{"formula": "RbScSe2O6", "sg": "P63mc", "xc": "vdW-DF-cx", "computed smallest direct band-gap energy Eg,dir [eV]": 4.21, "lab value": "optical gap = 4.9 eV (298 K, UV-vis diffuse reflectance)"}
{"formula": "calcium aluminum tin hydride CaAlSnH", "sg": "P3m1", "xc": "r2SCAN shifted to the HSE06 gap", "no(589 nm)": 5.16, "RI at 589 nm (along c)": 4.24}
{"formula": "Y8P4S3", "sg": "C2/m", "xc": "DFT (r2SCAN)", "C46 [GPa]": 0.6}
{"formula": "HfThN2Te", "sg": "P21/m", "xc": "DFT (r2SCAN)", "average volume of thorium atoms by Bader partitioning [Å^3]": 20.5, "average volume of hafnium atoms by Bader partitioning [Å^3]": 13.0, "average volume of nitrogen atoms by Bader partitioning [Å^3]": 14.9, "average volume of tellurium atoms by Bader partitioning [Å^3]": 43.3}
{"formula": "Ca-La-Co-Ga compound CaLa2Co4Ga2", "sg": "C2/m", "xc": "DFT (r2SCAN)", "C46 [GPa]": 2.5}
{"formula": "silver niobium sulfide AgNbS3", "sg": "P-1", "xc": "r2SCAN+rVV10", "bulk modulus K [GPa]": 45}
{"formula": "tungsten oxide WO3", "sg": "P-421m", "xc": "DFT (r2SCAN)", "remark": "has imaginary modes; without LO-TO splitting", "highest optical phonon frequency at Γ [cm⁻¹]": 1058}
{"formula": "InAlS3", "sg": "Cmc21", "xc": "r2SCAN+D3(BJ)", "a-axis lattice constant [Å]": 3.760, "b [Å]": 19.25, "unit-cell parameter c [Å]": 6.133, "density ρ [g/cc]": 3.562, "average nearest-neighbor distance [Å]": 2.309}
{"formula": "CsHf2P3O12", "sg": "R-3c", "xc": "DFT (r2SCAN)", "dNN(P–O) [Å]": 1.53, "dNN(Hf–O) [Å]": 2.06, "dNN(Cs–O) [Å]": 3.07}
{"formula": "Sr-Y-Al compound SrY4Al5", "sg": "P4/mmm", "xc": "DFT (r2SCAN)", "C11 [GPa]": 72.2, "C12 [GPa]": 47.3, "C13 [GPa]": 47.4, "C33 [GPa]": 75.0, "C44 [GPa]": 60.6, "C66 [GPa]": 64.9}
{"formula": "Y-Pb-Sn compound YPbSn", "sg": "Cmcm", "xc": "DFT (r2SCAN)", "Vzz at the Y nucleus [×10²¹ V/m²]": 0.82, "η of the EFG at Y": 0.85, "Vzz at the Pb nucleus [×10²¹ V/m²]": -31.1, "η of the EFG at Pb": 0.03, "Vzz at the Sn nucleus [×10²¹ V/m²]": 17.8, "η of the EFG at Sn": 0.87}
{"formula": "cadmium zinc selenide CdZnSe2", "sg": "P3m1", "case": "hydrogen interstitial defect, in the growth that favours it most", "xc": "r2SCAN+rVV10 with HSE06 band edges", "energy of formation for net charge +1 with the electron chemical potential at the VBM [eV]": 0.78, "energy of formation for net charge -1 with the electron chemical potential at the VBM [eV]": 3.57}